Simulation summary

When tungsten molybdenum selenide (WMoSe<sub>4</sub>) (P-6m2) is calculated with r²SCAN+rVV10, the volume per atom is 20.7 A^3/atom.

When chalcopyrite cadmium tin diarsenide is calculated with RPBE, the volume per atom is 30.5 A^3/atom.

When Sm<sub>2</sub>Nd<sub>2</sub>NICl<sub>4</sub> (C2/m) is calculated with r²SCAN+rVV10, the volume per atom is 26.3 A^3/atom.

When cadmium mercury sulfide (Cd<sub>2</sub>Hg<sub>3</sub>S<sub>5</sub>) (R3m) (-1.2% uniaxial strain along [1-100]) is calculated with SOGGA, the volume per atom is 24.9 A^3/atom.

We ran DFT-r2SCAN on Ti3CrC (C2/m) and found that its volume per atom is 13.9 A^3/atom.

We ran PET-OMat-S (machine-learned potential) on WNbRuNi intermetallic (P-1) and found that its volume per atom is 14.7 A^3/atom.

When CuAg<sub>2</sub>Al<sub>6</sub> intermetallic (Immm) is calculated with DFT-r2SCAN, the volume per atom is 17.5 A^3/atom.

We ran DFT-HSE06 on Mo<sub>3</sub>W<sub>2</sub>Ru intermetallic (P4/mmm) and found that its volume per atom is 15.3 A^3/atom.

When strontium rhodium zinc arsenide (Sr<sub>2</sub>Rh<sub>4</sub>ZnAs<sub>3</sub>) (P-4m2) is calculated with DFT-r2SCAN, the volume per atom is 18.5 A^3/atom.

We ran DFT-r2SCAN on Pt<sub>2</sub>Pd<sub>2</sub>SeS<sub>3</sub> (P-4m2) and found that its volume per atom is 19.4 A^3/atom.

We ran r²SCAN+D3(BJ) on C<sub>4</sub>H<sub>5</sub>BrClN<sub>3</sub> (P-1) and found that its volume per atom is 11.8 A^3/atom. As measured, it has a volume of 11.97 Å³/atom (158 K, diffraction).

When MgHf<sub>4</sub>Pd<sub>15</sub> intermetallic (P4/mmm) is calculated with DFT-r2SCAN, the volume per atom is 15.7 A^3/atom.